* amorphous Sb14Si10Te61Se15: r²SCAN+rVV10 (remark: a learned potential made the glass; this method failed its lab check; its conductivities tend to be low) 600 K thermal conductivity by the Allen-Feldman (AF) method 0.133 W/m·K
* TiRuNi2Si5 [P3m1]: r²SCAN-L density of electronic states g(E) within roughly 0.2 eV on either side of the Fermi level 0.303 states/eV per atom
* Ti2GaO [P63/mmc, No. 194]: SevenNet-0 (machine-learned potential) G_VRH 45.20 GPa, VRH-averaged elastic modulus E 121.6 GPa, stiffness matrix element C11 180.7 GPa, stiffness matrix element C12 99.27 GPa, stiffness matrix element C13 106.0 GPa, stiffness matrix element C33 196.0 GPa
* Ba2PtIn2 [C2/m]: r2SCAN (remark: metallic, and in good metals electrons carry most of the heat) K/μ 2.57, vl 2.65 km/s, transverse elastic wave velocity vt 1.34 km/s, mean sound velocity vm 1.50 km/s, Debye temperature 140 K, minimal lattice thermal conductivity (k_min) 0.29 W/m·K
* ScTiB3 [Cmcm, No. 63]: r2SCAN absorptive part ε2 of the interband dielectric function averaged from 800 to 2500 nm 18
* CsNa3P4O12·4H2O [Imm2, No. 44], electron carriers: HSE06 + SOC thermoelectric power (TEP) at 900 K with doping of 1e+18 per cubic centimetre -556 uV/K, thermoelectric power (TEP) at 900 K with doping of 1e+19 per cubic centimetre -358 uV/K, thermoelectric power (TEP) at 900 K with doping of 1e+20 per cubic centimetre -173 uV/K
* Cr3MnSn2 [P4mm]: N12 density of electronic states g(E) within roughly 0.4 eV on either side of the Fermi level 1.099 states/eV per atom
* NaNi2O4 [Pc, No. 7]: r²SCAN+U closest Ni–O contact distance 1.84 Å, closest Na–O contact distance 2.32 Å
* W2FeIr9 [P4/mmm, No. 123]: r2SCAN (remark: metallic, and in good metals electrons carry most of the heat) K/μ 1.59, vl 5.52 km/s, transverse elastic wave velocity vt 3.23 km/s, mean sound velocity vm 3.58 km/s, Debye temperature 440 K, minimal lattice thermal conductivity (k_min) 1.1 W/m·K
* Zn2SiSe4 [I-42m]: r2SCAN position of the strongest infrared absorption band 422 cm^-1, IR intensity of the most intense mode 587 km/mol, sum of IR intensities 1652 km/mol, highest LO frequency of the IR-active modes 440 cm^-1
* cubic cadmium sulfide (110) on a bismuth scandate (010) substrate: r²SCAN+rVV10 work of separation W_sep 0.684 J/m2, minimum distance across the interface d_min 2.18 Å, interface dipole potential 0.657 eV
* cubic K2SiF6(1 1 1), outermost layer K, subsurface 3 F, from the bulk band edges: r2SCAN CBM depth below vacuum -0.26 eV
* V3AgCu [I4mm, No. 107]: r²SCAN+SOC volume 13.6 Å3/atom
* MgSiO3 [Pbcn, No. 60]: r2SCAN elastic stiffness constant C11 242 GPa, elastic stiffness constant C12 79.7 GPa, elastic stiffness constant C13 59.7 GPa, elastic stiffness constant C22 162 GPa, elastic stiffness constant C23 68.9 GPa, elastic stiffness constant C33 241 GPa
* Sr2Sb2Te [I4/mmm]: r²SCAN+rVV10 principal EFG component Vzz at the Sr site 0.97 ×10²¹ V/m², quadrupole asymmetry parameter for strontium 0.00, Sr NQCC (absolute value) 7.15 MHz, highest Sr NQR frequency 1.19 MHz, principal EFG component Vzz at the Sb site -47.4 ×10²¹ V/m², quadrupole asymmetry parameter for antimony 0.00
* Mn2CrSbS6 [I212121, No. 24]: r²SCAN+rVV10 (remark: the magnetic order is undecided) net magnetization 0.30 Bohr magnetons per atom
* ScRhBi [F-43m, No. 216]: r2SCAN elastic stiffness constant C11 172 GPa, elastic stiffness constant C12 78.0 GPa, elastic stiffness constant C44 32.3 GPa
* SiSeS [P21/c]: HSE06 theoretical minimum direct band gap 3.72 eV, theoretical SOC-corrected band gap 3.69 eV
* K2CoSi3O8 [P1, No. 1]: r²SCAN+U occupation n_2p per O atom 5.2, normalized first moment of the occupied O 2p projected density of states about the VBM -3.94 eV
* Ba3CaGa3 [P63/mmc, No. 194]: r2SCAN principal EFG component Vzz at the Ca site 0.82 ×10²¹ V/m², quadrupole asymmetry parameter for calcium 0.00, Ca NQCC (absolute value) 0.809 MHz, highest Ca NQR frequency 0.173 MHz
* NbPtSi on Si(110): r2SCAN interfacial energy 1.11 J/m2
* CoIrGe [Pnma, No. 62]: r2SCAN DOS at EF with SOC 0.51 per eV per atom
* Ba2Ge2Se5 [Pnma, No. 62], absolute temperature 600 K: r²SCAN+rVV10 lattice thermal conductivity along the a axis within a single 100 nm grain 0.51 W/m·K, lattice thermal conductivity κL of an individual 100 nm crystallite along the b axis 0.47 W/m·K, lattice thermal conductivity along the c axis within a single 100 nm grain 0.49 W/m·K
* C8H10N14O4 [P-1, No. 2], (001) in-plane biaxial strain of +1%: rVV10 (remark: doubtful) me* 4.67 m_e
* Ta6Mn5Ir [Immm]: r2SCAN DOS at EF with SOC 0.36 per eV per atom, cohesive energy with SOC 5.83 eV per atom
* Sn7Cl2F12 [P-6]: r2SCAN occupation n_2p per F atom 5.6, normalized first moment of the occupied F 2p projected density of states about the VBM -4.46 eV
* kieserite-type MnSeO4·H2O, absolute temperature 300 K: r²SCAN+U median phonon group velocity (heat-carrying modes) 2.1 km/s
* amorphous Si22As8Te70: r²SCAN+rVV10 (remark: a learned potential made the glass) mass density ρm 4.832 g/cm^3, E 18.620 GPa, mean number of nearest neighbours 2.570, mean bond length 2.600 Å, E_form 0.052 eV per atom
* Mo2S3 [P21/m, No. 11], (001) in-plane biaxial strain of +0.75%: PBEsol volume 16.1 Å3/atom; vs expt.: unstrained Mo2S3 (P21/m): volume 16.48 Å³/atom (diffraction)
* AgAsS2 [C2/c, No. 15]: r2SCAN K/μ 2.29, vl 2.86 km/s, transverse elastic wave velocity vt 1.50 km/s, mean sound velocity vm 1.68 km/s, Debye temperature 176 K, minimal lattice thermal conductivity (k_min) 0.41 W/m·K
* FrOsF6 [R-3m, No. 166]: HSE06 theoretical Eg 3.72 eV
* SrZn2O3 [Immm, No. 71]: WC me* 0.27 m_e